AuZrHf (P4/mmm) was studied in r2SCAN, where its theoretical band gap equals 0.0 eV.
Mn2AsTe (P-6m2) was studied in r2SCAN, where its resistivity times mean free path along worst axis equals 44.9 ×10⁻¹⁶ Ω m².
Within HSE06, Cl on O's site in Fr3Lu(PO4)2 (P-3m1) (site 2d at 1/3 2/3 0.87) (remark: further charges may be stable) is found to have a transition level above valence band (+1/-1) of 3.83 eV and a transition level below conduction band (+1/-1) of 2.26 eV.
Within r2SCAN, NbFeCaSrO6 (F-43m) is found to have a Neel temperature of 70 K, a mean field temperature of 98 K, a Curie Weiss temperature of -174 K, a magnon bandwidth of 14 meV, a fastest magnon speed of 9.9 km/s and a slowest magnon speed of 7.5 km/s.
Within r2SCAN+rVV10, cobalt ditelluride (CoTe2) (P6_3mc) is found to have a reflectance (450 nm) of 43 %, a reflectance (550 nm) of 50 %, a reflectance (633 nm) of 47 % and a reflectance (650 nm) of 47 %.
SnCuZr4C2 (P-6m2) was studied in r2SCAN, where its resistivity times mean free path along worst axis equals 24.7 ×10⁻¹⁶ Ω m².
Within GW (G0W0@PBEsol), ordered Ba0.25Sr0.75O2 (Pmm2) (+1.12% [001]/[100] shear strain) is found to have a theoretical band gap of 4.8 eV.
Within r2SCAN, Ag3Pd2Ca2 (C2/m) is found to have a width of hyperbolic range of 0.00 eV and a mean interband ε2 from 800 to 2500 nm of 31.
Within r2SCAN+rVV10 with HSE06 band edges, nickel at the tin position in β-tin selenide (remark: By its imaginary polar vibration the perfect crystal would distort at 0 K, and these numbers are for the undistorted form) is found to have a transition level below conduction band (0/-1) of 0.36 eV and a transition level below conduction band (-1/-2) of 0.01 eV.
Within r2SCAN+U shifted to the HSE06 gap, MnZnSrF6 (P312) is found to have an onset of direct absorption at 1 per μm of 6.89 eV, a theoretical onset above band gap of 2.13 eV, an onset of direct absorption at 10 per μm of 8.58 eV, a direct absorption at 589 nm of 0.00 per μm and an efficiency of an ideal solar cell 0.5 μm thick by direct absorption of 0.0 %.
Within r2SCAN+rVV10, La4GeBiSe2 (P2/m) is found to have a nearest neighbours (La–Ge) of 3.08 Å, a nearest neighbours (La–Se) of 3.09 Å and a nearest neighbours (La–Bi) of 3.20 Å.
Within HSE06, the (001) surface of FrVTe2 (C2/c) (11.3 Å film) is found to have a largest spin moment on one atom of 2.263 μB.
Within r2SCAN with HSE06 band edges, a lithium interstitial in β-potassium carbonate (C2/c) (under the most favorable growth conditions for the defect) (remark: further charges may be stable) is found to have a formation energy with Fermi level in mid gap of 0.62 eV.
Within r2SCAN+rVV10, Na2Mn2VTe6 (C2/m) is found to have a resistivity times mean free path along worst axis of 160 ×10⁻¹⁶ Ω m² and a spin polarisation of current of 74 %.
Within r2SCAN+U shifted to the HSE06 gap, KMnHP3O10 (C2/c) is found to have a refractive index at long wavelengths of 1.60, an electronic permittivity of 2.56, a refractive index at 589 nm of 1.63, a birefringence at long wavelengths of 0.108, a birefringence at 589 nm of 0.141 and an onset of direct absorption at 1 per μm of 3.02 eV.
Fe9Hf2Y (R-3m) was studied in r2SCAN, where its log moment slope with log volume equals 0.83 and its hydrostatic bulk modulus equals 145 GPa.
Within v2-sregTM, ZnAuPtPd (P4/mmm) (superlattice with a 1 + 1 repeat) is found to have a density of states within about 0.4 eV of the Fermi level of 0.642 states/eV per atom.
Within r2SCAN, potassium tetrasilicate (K2Si4O9) (P6_3/m) is found to have a vibrational free energy (50 K) of 91 meV/atom, a vibrational free energy (100 K) of 90 meV/atom, a vibrational free energy (200 K) of 83 meV/atom, a vibrational free energy (298 K) of 69 meV/atom, a vibrational free energy (600 K) of -3 meV/atom and a vibrational free energy (1000 K) of -150 meV/atom.
PdRaCl6 (R-3m) was studied in r2SCAN+rVV10, where its electron mass (in the ab plane) equals 0.95 m_e and its electron mass (along c) equals 0.53 m_e.
Within r2SCAN, Sn2RuCa2 (C2/m) is found to have a bulk modulus of 59 GPa.
Mo5Nb (C2/m) was studied in r2SCAN, where its density of states within about 0.4 eV of the Fermi level equals 0.546 states/eV per atom.
Cobalt at the nickel position in Au2NiFe (P4mm) (1/8 substitution) was studied in r2SCAN (remark: doubtful: it relaxed to a cell whose proportions differ from the given one's by over 8%), where its density of states within about 0.4 eV of the Fermi level equals 0.531 states/eV per atom, its spin polarisation near the Fermi level equals -51.32 %, its net spin moment of the cell equals 32.93 μB and its largest spin moment on one atom equals 3.260 μB.
Na2AgNbSe4 (I-42m) was studied in r2SCAN, where its electron mass (in the ab plane) equals 1.9 m_e and its electron mass (along c) equals 1.2 m_e.
Ga3Co2Ti3 (P-62m) was studied in r2SCAN, where its log moment slope with log volume equals 3.22 and its hydrostatic bulk modulus equals 143 GPa.
Within PBEsol, a neutral Ga interstitial in GaAlSb2 (C222) (24-atom cell) is found to have a theoretical widest gap near the Fermi level of 0.443 eV and a theoretical gap between filled and empty levels of 0.000 eV.
Within r2SCAN+U, SFRO (Sr2FeReO6) (C2/m) is found to have an electrons per atom (filled shells, Fe 3d) of 6.1, a band centre from the Fermi level (filled shells, Fe 3d) of -4.48 eV, an electrons per atom (filled shells, Re 5d) of 4.1, a band centre from the Fermi level (filled shells, Re 5d) of -6.26 eV, an electrons per atom (filled shells, O 2p) of 5.1 and a band centre from the Fermi level (filled shells, O 2p) of -4.76 eV.
Within r2SCAN, Co2VNbSi2 (Pm) is found to have a mean Bader basin volume (Nb) of 13.3 Å³, a mean Bader basin volume (V) of 10.1 Å³, a mean Bader basin volume (Co) of 14.2 Å³ and a mean Bader basin volume (Si) of 15.6 Å³.
SnMnLiS4 (Imma) was studied in r2SCAN, where its mean Bader charge (Li) equals 0.89 e, its mean Bader charge (Mn) equals 1.36 e, its mean Bader charge (Sn) equals 1.73 e and its mean Bader charge (S) equals -1.00 e.
C20H15OPS2 (P-1) was studied in r2SCAN+rVV10 shifted to the HSE06 gap, where its refractive index at long wavelengths equals 1.92, its electronic permittivity equals 3.68, its refractive index at 589 nm equals 2.02, its birefringence at long wavelengths equals 0.259, its birefringence at 589 nm equals 0.380 and its Abbe number equals 10.
Ca5P2 (C2/c) was studied in r2SCAN+rVV10, where its energy above hull equals 82 meV/atom, its cohesive energy equals 3.49 eV/atom and its density equals 2.20 g/cm³.
Rh2Li3Ge (P-3m1) (spin-orbit: if heavy) was studied in r2SCAN, where its phonon-limited resistivity at 300 K along the best direction equals 18.46 μΩ cm, its ratio of the highest to the lowest resistivity by direction equals 2.38, its phonon-limited resistivity at 77 K by Ziman's formula in r2SCAN, with any correction for spin-orbit coupling equals 3.70 μΩ cm, its rise of the phonon-limited resistivity with temperature at 300 K in r2SCAN, with any correction for spin-orbit coupling equals 0.370 % per K, its Drude lifetime of the electrons at 300 K in r2SCAN, with any correction for spin-orbit coupling equals 13.9 fs and its plasma energy in r2SCAN, with any correction for spin-orbit coupling equals 3.92 eV.
PtNiF6 (R-3) was studied in HSEsol, where its volume equals 12 Å³ per atom. In the lab, PtNiF6 (R-3) shows a volume of 12.00 Å³/atom (diffraction).